Calculated properties

CeInGa2I6 (R3) | r²SCAN+U | effective density of valence states at 300 K: 1.5e+19 per cm³ | distance to the next valence band of its spin: 0.40 eV | distance to the valence top of the other spin: 0.01 eV
ordered Hf0.5Zr0.5O2 (Pc) | MACE-MPA-0 (machine-learned potential) | volume: 12 Å³/atom
SiAs4Se8 (F-43m), Si on As's site | r²SCAN+rVV10 with HSE06 band edges | zero phonon line (hole capture at charge -1): 0.78 eV | relaxation energy (hole capture at charge -1): 0.24 eV | mean phonon energy (hole capture at charge -1): 23 meV | lower bound on the Huang Rhys factor (hole capture at charge -1): 10.2 | classical barrier to nonradiative capture (hole capture at charge -1): 0.31 eV | emission peak if radiative (hole capture at charge -1): 0.55 eV
CdGeAs2(100)/CdSnP2(100) stack, fit 3 | r²SCAN+rVV10 with dielectric-dependent hybrid r²SCAN band edges (remark: not checked against measurements) | valence offset (film less substrate): 0.41 eV | conduction offset (film less substrate): -0.43 eV
HfZrB (P2/m) | r²SCAN | shortest distance from Zr to its first shell of neighbours: 2.520 Å | longest distance from Zr to its first shell of neighbours: 3.275 Å
La4SiAsSe2 (P2/m) | r²SCAN+rVV10 | mean interband ε2 from 800 to 2500 nm: 3.6
CaIn2P2 (R-3m) | r²SCAN | volume: 25 Å³/atom; vs expt.: CaIn2P2 (P63/mmc): volume = 24.39 Å³/atom (90 K, diffraction)
(Cu0.75In0.25)2O (Pn-3m), random-alloy phase | r²SCAN (remark: The cell didn't keep the structure that is given, since its atoms moved up to 1.4 Å from their sites, so its values are those of a distorted form) | formation energy: -0.5 eV/atom